| Crystal | Symmetry | System | measured | Theory | Remark | Net moment [μB/atom] |
|---|---|---|---|---|---|---|
| HgCdSO$_3$F$_4$ | P2$_1$, #4 | - | - | HSE06+D3 | - | 0.00 |
| Cr2USe6 | C2/m | - | - | r2SCAN+rVV10 | - | 0.68 |
| K2NiF4-type La$_2$NiO$_4$ | - | +1.5% uniaxial strain parallel to [001] | - | HSE06 | not the ground state | 0.29 |
| Ca$_2$Ni$_{15}$Zn$_2$ | R-3m, #166 | - | - | r²SCAN | - | 0.37 |
| Sc3Zr5 | Pmm2 | - | - | r²SCAN | - | 0.00 |
| NpCuTe$_2$ | P2$_1$/c, #14 | - | - | LDA | - | 1.00 |
| Sr$_2$AlS$_8$O$_{28}$ | P2$_1$/c, #14 | - | - | r²SCAN | - | 0.03 |
| EuNpO$_4$ | C2/c, #15 | - | - | r2SCAN+U | - | 1.33 |
| NiGeO$_3$ | R-3, #148 | - | - | r²SCAN | - | 0.00 |
| Ce$_4$N$_2$Te$_2$Se | C2/m, #12 | - | - | r2SCAN+rVV10 | - | 0.43 |
| W$_3$VTe$_8$ | P-6m2, #187 | - | - | BEEF-vdW | - | 0.08 |
| YNiHfN$_3$ | C2/m, #12 | - | - | r²SCAN | - | 0.00 |
| V3S2Se4 | P3m1 | - | - | rev-vdW-DF2 | - | 0.26 |
| CoRu$_8$ | I4/mmm, #139 | - | - | r²SCAN | the magnetic order is undecided | 0.25 |
| Co$_2$Pt$_3$Ni | P1, #1 | - | - | r²SCAN | - | 0.96 |
| Ce$_3$NiSi$_3$ | Imm2, #44 | - | - | r²SCAN | - | 0.51 |
| Hf$_3$MoAs$_6$ | Pm, #6 | - | - | r2SCAN+rVV10 | - | 0.00 |
| Sc$_6$RhZn$_3$ | P2$_1$/m, #11 | - | - | r²SCAN | - | 0.07 |
| RhPdNiAl | F-43m, #216 | - | - | LDA | - | 0.16 |
| TiW$_2$Si$_6$ | I4/mmm, #139 | - | - | r²SCAN | - | 0.00 |
| FeNi | R-3m, #166 | - | Fe0.5Ni0.5 (alloy, Fm-3m): saturation moment per atom 1.69 μB (experimental value quoted from Swartzendruber et al.) | r²SCAN | - | 1.74 |
| paramelaconite (Cu$_4$O$_3$) | - | - | - | HSEsol | in its own antiferromagnetic order | 0.00 |
| Ti$_2$V$_2$Ni | I4/mmm, #139 | - | - | r²SCAN | - | 0.00 |
| Ba$_8$Ag$_7$CuTe$_8$F$_8$ | I-4m2, #119 | - | - | r2SCAN+rVV10 | - | 0.00 |